Calculated properties

| Formula | Space group | System | Method | Result | experiment |
|---|---|---|---|---|---|
| orthorhombic RbTaO2(OH)2 | Pnma | - | r²SCAN | theoretical band gap 3.46 eV | - |
| Pa2ZrO6S | P-3m1 | - | r2SCAN+rVV10 | energy of formation -3.53 eV per atom | - |
| cubic Mg2Si | Fm-3m | +1.5% uniaxial deformation along [001] | HSE03 | theoretical band gap 0.41 eV | unstrained Mg2Si (cubic, Fm-3m): band gap = 0.77 eV |
| rhombohedral AgTaO3 | R-3c | temperature: 300 | r²SCAN | share of the heat-carrying phonons' scattering that is by four-phonon collisions at 300 K by the Boltzmann equation in r2SCAN 18 %; free path beyond which half of the heat is carried at 300 K by the Boltzmann equation in r2SCAN 5.1 nm | - |
| alpha-Ga | - | uniaxially strained by +1% along [100], zero transverse strain | PBEsol | density of states within about 0.2 eV of the Fermi level 0.227 states/eV per atom; mean Fermi velocity 7.824 10⁵ m/s; Drude plasma energy (mean over directions) 6.338 eV; resistivity times mean free path, ρλ (mean over directions) 14.55 10⁻¹⁶ Ω m² | - |
| orthorhombic Sc2InCl2F5 | Amm2 | - | r2SCAN+rVV10 | volume 20.6 Å³ per atom | - |
| monoclinic BiSbTe3 | C2/m | free-standing 2D crystal, 2-layer stack | PBE+D3(BJ) | cleavage energy 0.46 J/m² | - |
| fcc Ca | - | biaxial ε_∥ = -1.5%, (001) plane | r²SCAN | resistivity from phonons at 300 K (in the basal plane) 6.153 μΩ cm; resistivity from phonons at 300 K (along c) 6.106 μΩ cm; electrons' mean free path at 300 K 23.68 nm | unstrained Ca (Fm-3m): resistivity = 3.36 μΩ cm (polycrystal, 293 K, handbook value), resistivity = 3.6 μΩ cm (298 K, conductivity) |
| Ca3Mg3Sb4 | R-3m | - | r²SCAN | density 3.88 g/cm³; cohesive energy 3.10 eV/atom | - |
| 2H-SiC | P63mc | - | GFN1-xTB (tight binding) | volume 11.3 Å³ per atom | volume = 10.34 Å³/atom (diffraction) |
| CoCu | Imma | - | PBE | theoretical band gap 0.00 eV | - |
| AlBP2 | P-4m2 | - | PBEsol on HSE06 bands with spin–orbit coupling | electron mobility at 300 K (mean over directions) 249.3 cm²/(V s); electron mobility at 300 K (in the basal plane) 220.3 cm²/(V s); hole mobility at 300 K (mean over directions) 399.2 cm²/(V s); hole mobility at 300 K (in the basal plane) 405.3 cm²/(V s) | - |
| ScGaAlBP4 | Pm | 1 + 1 superlattice | RPBE | mean electron mass 0.46 electron masses | - |
| Pb2TiSiO6 | Pmn21 | - | r²SCAN | density 5.90 g/cm³; energy above competing phases 78 meV/atom; cohesive energy 5.58 eV/atom | - |
| CuIn5Se8 | P-4 | - | r²SCAN | net moment 0.00 μB per atom | - |
| monoclinic RbLiGeO3 | P21 | - | r²SCAN | net moment 0.00 μB per atom | - |